Laboratory data

compound, source, unit cell volume [Å³]
"AlN (P63mc, Z = 2, fully relaxed)", experimental, 42
"Co (β (fcc), Fm-3m, 4 atoms per cell, 298 K)", experimental, 45
"HgBa2Ca3Cu4O10 (tetragonal, P4/mmm, 20 atoms per cell, oxygen content 10+delta)", experimental, 282
"C17H10FN3O2 (P-1, 66 atoms per cell, 293 K, diffraction)", experimental, 677